Formula  Symmetry  System  Method  Remark  Static permittivity  measured
BiSb3O8  C2  +3% equibiaxial strain in (001)  r²SCAN  -  22.3  -
Ca3CdO4  I4/mmm  -  r²SCAN  -  14.9  -
ordered Sn0.875Ge0.125O2  Immm  -  r²SCAN  -  11.9  -
CaAl4O7  C2/c  -  r²SCAN  -  8.2  static permittivity 8.45 (powder, microwave dielectric measurement)
tetragonal zircon BiVO4  -  -1.6% equibiaxial strain in (001)  GGA-PBEsol  -  32.6  unstrained BiVO4 (C2/c): static permittivity 68 (ceramic, microwave frequency)
bixbyite In2O3  -  -  r2SCAN0  -  9.8  -
LaYTa2O8  P2  +1.2% equibiaxial strain in (001)  GGA-PBEsol  -  19.1  -
SrLa2SnO6  R-3  under uniaxial strain of -4.5% in the [11-20] direction  r²SCAN  -  24.0  -
MgGa2Te4  I-42m  -  r2SCAN and r2SCAN+rVV10  -  10.6  -
Ca3PBr2Cl  P4/mmm  -  GGA-PBEsol  -  11.5  -
ordered Al0.75In0.25P0.75As0.25  Pmm2  -  GGA-PBEsol  -  11.5  -
TlNdSe2  R-3m  -  r2SCAN and r2SCAN+rVV10  -  21.0  -
NiPdO3  R-3  -  r2SCAN+U and HSE06  -  11.1  -
LiC2HO2  P-1  under uniaxial strain of +1.5% in the [100] direction  GGA-PBEsol  -  4.7  -
C4H8N2O6U  C2/c  -  r2SCAN and r2SCAN+rVV10  -  6.0  -
KRbAl2O4  I-4  -  r²SCAN  -  8.9  -
AlSb  F-43m  -0.75% biaxial strain in the (110) plane  GGA-PBEsol  -  13.2  unstrained AlSb (zincblende, F-43m): static permittivity 11
Ru3As7P5  P1  under uniaxial strain of +3% in the [010] direction  r²SCAN  doubtful  21.9  -
NaInTiF6  P312  -  GGA-PBEsol  -  12.4  -
ScVO4  Cmcm  -  GGA-PBEsol  -  14.5  -
BiP3O9  C2221  -  r²SCAN  -  13.2  -
Mg6SO3Se2  P1  at 6 GPa  r²SCAN  -  10.5  -
antifluorite Li2S  Fm-3m  -  r²SCAN  -  7.2  -
α-MnTe  P63/mmc  -  PBEsol+U  -  23.2  static permittivity 19.3 (hexagonal, single crystal, 300 K, unpolarised light, Kramers-Kronig of IR reflectance)